{"formula": "potassium vanadium bromide K2VBr6", "sg": "No. 12", "xc": "HSE06", "maximum absolute site-projected moment within V spheres [Bohr magnetons]": 1.04}
{"formula": "nickel palladium uranium oxide NiPdUO6", "sg": "No. 102", "xc": "HSE06", "maximum absolute site-projected moment within Ni spheres [Bohr magnetons]": 1.70}
{"formula": "calcium molybdenum oxide CaMoO3", "sg": "No. 14", "xc": "HSE06", "maximum absolute site-projected moment within Mo spheres [Bohr magnetons]": 1.01}
{"formula": "MnSc7Br12", "sg": "R-3", "xc": "HSE06", "maximum absolute site-projected moment within Mn spheres [Bohr magnetons]": 0.91, "maximum absolute site-projected moment within Sc spheres [Bohr magnetons]": 0.21}
{"formula": "monoclinic CuMnO2", "xc": "HSE06", "maximum absolute site-projected moment within Mn spheres [Bohr magnetons]": 3.36, "measured": "ordered moment = 3.03 μB (for Mn, 4 K, neutron powder diffraction)"}
{"formula": "zinc manganese tungsten oxide Zn2MnWO6", "sg": "No. 14", "xc": "HSE06", "maximum absolute site-projected moment within Mn spheres [Bohr magnetons]": 4.13}
{"formula": "TaVW2S8", "sg": "Pmm2", "xc": "HSE06", "maximum absolute site-projected moment within V spheres [Bohr magnetons]": 0.91, "maximum absolute site-projected moment within W spheres [Bohr magnetons]": 0.22}
{"formula": "calcium osmium nitride Ca3OsN3", "sg": "No. 176", "xc": "HSE06", "maximum absolute site-projected moment within Os spheres [Bohr magnetons]": 0.64, "maximum absolute site-projected moment within N spheres [Bohr magnetons]": 0.16}
{"formula": "iron tin fluoride FeSn2F6", "sg": "No. 14", "xc": "HSE06", "maximum absolute site-projected moment within Fe spheres [Bohr magnetons]": 3.48}
{"formula": "MnRhSbO6", "sg": "No. 163", "xc": "HSE06", "maximum absolute site-projected moment within Mn spheres [Bohr magnetons]": 3.49, "maximum absolute site-projected moment within Rh spheres [Bohr magnetons]": 0.32}
{"formula": "rubidium iridium oxide Rb5IrO6", "sg": "No. 12", "xc": "HSE06", "maximum absolute site-projected moment within Ir spheres [Bohr magnetons]": 0.81, "maximum absolute site-projected moment within O spheres [Bohr magnetons]": 0.26}
{"formula": "barium lanthanum iron oxide BaLaFe2O6", "sg": "No. 123", "xc": "HSE06", "maximum absolute site-projected moment within Fe spheres [Bohr magnetons]": 3.79, "maximum absolute site-projected moment within O spheres [Bohr magnetons]": 0.12}
{"formula": "MnGa2I4Br4", "sg": "No. 12", "xc": "HSE06", "maximum absolute site-projected moment within Mn spheres [Bohr magnetons]": 4.56}
{"formula": "copper magnesium fluoride CuMg2F6", "sg": "No. 136", "xc": "HSE06", "maximum absolute site-projected moment within Cu spheres [Bohr magnetons]": 0.85}
{"formula": "ZnFeP2O7", "sg": "P21/c", "xc": "HSE06", "maximum absolute site-projected moment within Fe spheres [Bohr magnetons]": 3.47}
{"formula": "Cu2FeOCl2", "sg": "No. 36", "xc": "HSE06", "maximum absolute site-projected moment within Fe spheres [Bohr magnetons]": 3.20}
{"formula": "potassium thallium vanadium bromide KTlV2Br8", "sg": "No. 148", "xc": "HSE06", "maximum absolute site-projected moment within V spheres [Bohr magnetons]": 1.75}
{"formula": "strontium copper fluoride SrCuF4", "sg": "No. 140", "xc": "HSE06", "maximum absolute site-projected moment within Cu spheres [Bohr magnetons]": 0.81}
{"formula": "CaCu3Ge4O12", "sg": "Im-3", "xc": "HSE06", "maximum absolute site-projected moment within Cu spheres [Bohr magnetons]": 0.75, "measured": "ordered moment = 1.1 μB (polycrystal, for Cu, 5 K, SQUID saturation magnetization per Cu)"}
{"formula": "sodium thallium vanadium chloride NaTl3VCl6", "sg": "No. 166", "xc": "HSE06", "maximum absolute site-projected moment within V spheres [Bohr magnetons]": 2.50}
{"formula": "Cr2(PO4)3", "sg": "No. 148", "xc": "HSE06", "maximum absolute site-projected moment within Cr spheres [Bohr magnetons]": 1.69}
{"formula": "strontium calcium rhodium oxide Sr7CaRh2O12", "sg": "No. 155", "xc": "HSE06", "maximum absolute site-projected moment within Rh spheres [Bohr magnetons]": 0.59}
{"formula": "Ce2OCl3", "sg": "No. 12", "xc": "HSE06", "maximum absolute site-projected moment within Ce spheres [Bohr magnetons]": 0.97}
{"formula": "Cr2MoO8", "sg": "Cmm2", "xc": "HSE06", "maximum absolute site-projected moment within Cr spheres [Bohr magnetons]": 0.81, "maximum absolute site-projected moment within O spheres [Bohr magnetons]": 0.17}
{"formula": "Ag3MgCl8", "sg": "C2/m", "xc": "HSE06", "maximum absolute site-projected moment within Ag spheres [Bohr magnetons]": 0.42, "maximum absolute site-projected moment within Cl spheres [Bohr magnetons]": 0.25}
{"formula": "Cs4As3", "sg": "Cmcm", "xc": "HSE06", "maximum absolute site-projected moment within As spheres [Bohr magnetons]": 0.14}
{"formula": "Sr8Cr3RuO16", "sg": "I422", "xc": "HSE06", "maximum absolute site-projected moment within Cr spheres [Bohr magnetons]": 2.30, "maximum absolute site-projected moment within Ru spheres [Bohr magnetons]": 1.52, "maximum absolute site-projected moment within O spheres [Bohr magnetons]": 0.13}
{"formula": "nickel uranium oxide NiU3O10", "sg": "No. 2", "xc": "HSE06", "maximum absolute site-projected moment within Ni spheres [Bohr magnetons]": 1.71}
{"formula": "zinc iron neptunium oxide ZnFeNpO6", "sg": "No. 163", "xc": "HSE06", "maximum absolute site-projected moment within Fe spheres [Bohr magnetons]": 4.08}
{"formula": "cesium nickel fluoride Cs7Ni4F15", "sg": "No. 14", "xc": "HSE06", "maximum absolute site-projected moment within Ni spheres [Bohr magnetons]": 1.74}
{"formula": "CuMn(PO4)2", "sg": "No. 11", "xc": "HSE06", "maximum absolute site-projected moment within Mn spheres [Bohr magnetons]": 3.28, "maximum absolute site-projected moment within Cu spheres [Bohr magnetons]": 0.10}
{"formula": "potassium zirconium chloride K2Zr7Cl18", "sg": "No. 2", "xc": "HSE06", "maximum absolute site-projected moment within Zr spheres [Bohr magnetons]": 0.18}